Computed values

crystal & symmetry & case & experiment & theory & remark & result \\
\hline
CaIr5Zn7 & Imm2, no. 44 & - & - & r2SCAN & - & Bader partial charge averaged over Ca sites 1.43 e; Bader partial charge averaged over Ir sites -0.83 e; Bader partial charge averaged over Zn sites 0.39 e \\
RbAmO2(CO3) & P63/mmc, no. 194 & - & - & r2SCAN & - & Am spin moment magnitude (with SOC) 3.28 Bohr magnetons \\
spinel LiTi2O4 & Fd-3m, no. 227 & - & - & r2SCAN & the magnetic order is undecided & largest atomic magnetic moment 0.22 Bohr magnetons; saturation magnetic polarisation Js 0.10 T; abs((N_↑ − N_↓)/(N_↑ + N_↓)) at EF 24 %; energy of the lowest non-ferromagnetic order relative to the ferromagnetic state 0.0 meV per magnetic atom \\
PbLaNaSeTe2 & Cmcm & - & - & LAK & doubtful: it includes the strain energy of another functional's geometry & E_form -1.13 eV per atom \\
purple plague (AuAl2) & Fm-3m & (100) surface & - & PBEsol & - & surface formation energy 1.58 J/m^2 \\
CsPbAlTe3 & Cmcm, no. 63 & - & - & r2SCAN+rVV10 & - & energy above hull (E_hull) 36 meV/atom; cohesive energy (E_coh) 3.32 eV per atom; mass density 5.42 g/cm³; spin-orbit-corrected formation energy per atom -0.754 eV per atom \\
wurtzite GaSb & P63mc, no. 186 & on the lattice of AlSb & GaSb (P63mc): band gap 0.84 eV (nanostructure, monochromated valence EELS onset) & AM05 & - & theoretical band gap Eg 0.00 eV \\
La2WCrC3 & Cm, no. 8 & - & - & r2SCAN & - & La 5d orbital occupancy per atom 2.2; La 4f orbital occupancy per atom 0.2; occupied La 4f band centre relative to EF -2.01 eV; W 5d orbital occupancy per atom 4.6; Cr 3d orbital occupancy per atom 4.9; occupied Cr 3d band centre relative to EF -2.40 eV \\
NbIr3 & Pm-3m, no. 221 & +3% uniaxial strain along [110], other dimensions held & - & HSE06 & - & lowest ω_opt(Γ) (< 0 if imaginary) 111.8 cm^-1 \\
SrBe3O4 & P-62c & - & - & r2SCAN & - & lattice contribution to the thermal conductivity at 300 K, maximized over direction (Boltzmann equation, r2SCAN functional) 9.45 W/mK \\
Mg2PtZn & Pmmn, no. 59 & - & - & r2SCAN & - & reflectance at a wavelength of 450 nm 69 %; reflectance at a wavelength of 550 nm 79 %; reflectance at a wavelength of 633 nm 77 %; reflectance at a wavelength of 650 nm 77 % \\
Pt3Au6ZnHg2 & Cmm2 & -1% biaxial strain in the (100) plane & - & r2SCAN & - & lattice parameter a 4.159 angstrom; b lattice parameter 12.27 angstrom; lattice constant c 8.054 angstrom; mass density 18.05 g/cm³; mean NN distance 2.763 angstrom; minimum first-shell distance around Hg 2.780 angstrom \\